Simulation summary

Zr2Co3Sn2 (R3m), (10-11) surface, ending in Zr over Co, Sn, Co, Zr and Co and, on the other side, ending in Sn over Co, Zr, Co, Sn and Co by r²SCAN → mean surface energy γ 1.86 J/m^2, azimuthally averaged mean surface stress (tensile > 0) 1.5 N/m
cubic Sc₃MgN (No. 221) by r²SCAN → EFG V_zz (Sc) -5.69 ×10²¹ V/m², (V_xx − V_yy)/V_zz at the Sc site 0.00, magnitude of the Sc quadrupole coupling constant 30.2 MHz, highest-frequency Sc NQR line 6.48 MHz, EFG V_zz (Mg) 0.00 ×10²¹ V/m², EFG V_zz (N) 0.00 ×10²¹ V/m²
UBN (Cmcm) by r²SCAN → K_0 191 GPa
BaGd2PtO5 (P4/mbm) by an estimate of Ce³⁺'s light (PBEsol ΔSCF and a learned potential's force constants, scaled to measurement) → estimated E_em (Ce³⁺, 5d→4f) 2.26 eV
triclinic Cu₂NiBr₈ (No. 2) by r2SCAN+U+rVV10 shifted to the HSE06 gap → calculated optical absorption onset relative to E_g 0.12 eV, direct absorption edge (α = 10 μm⁻¹) 1.84 eV, α_direct at λ = 589 nm 19 per μm, ideal PCE at 0.5 μm absorber thickness (direct transitions only) 26.4 %
monoclinic CoPO₄·H₂O (No. 15) by r2SCAN+U → EFG V_zz (Co) 11.1 ×10²¹ V/m², (V_xx − V_yy)/V_zz at the Co site 0.78, magnitude of the Co quadrupole coupling constant 113 MHz, highest-frequency Co NQR line 22.6 MHz, EFG V_zz (H) 2.42 ×10²¹ V/m², (V_xx − V_yy)/V_zz at the H site 0.07
monoclinic Sr₆SeS₅ (No. 12), small hole polaron by r2SCAN+rVV10 (remark: no self-trapped carrier was found) → energy gain upon self-trapping 0.00 eV
HT-clinoenstatite MgSiO₃, Cl-on-O substitution, site 8f at 0.12 0.25 0.16 by HSE → (+/-) transition level above the valence band 5.32 eV, (+/-) transition level below the conduction band 1.26 eV
TlCuScF6 (C2) by r²SCAN → effective mass of electrons 35.00 m₀
CoAl2 (Fd-3m) by r²SCAN → E_form -0.4 eV per atom
tetragonal Cd₅TeS₄ (No. 119), S self-interstitial, in the growth that favours it most by r2SCAN+rVV10 with HSE06 band edges → formation energy in the +1 charge state with the Fermi level at the valence band maximum 1.39 eV, formation energy in the 0 charge state with the Fermi level at the valence band maximum 1.63 eV, formation energy in the -1 charge state with the Fermi level at the valence band maximum 3.99 eV, formation energy in the -2 charge state with the Fermi level at the valence band maximum 5.31 eV
rhombohedral ThRuH₆ (No. 166) by r²SCAN → density-of-states mass of conduction electrons 2.7 m₀, conduction band effective density of states N_c at room temperature 1.1e+20 per cm³, splitting between the lowest and second-lowest conduction bands 0.99 eV, effective mass of holes 3.3 m₀, hole density-of-states effective mass 17 m₀, VB effective density of states at room temperature 1.7e+21 per cm³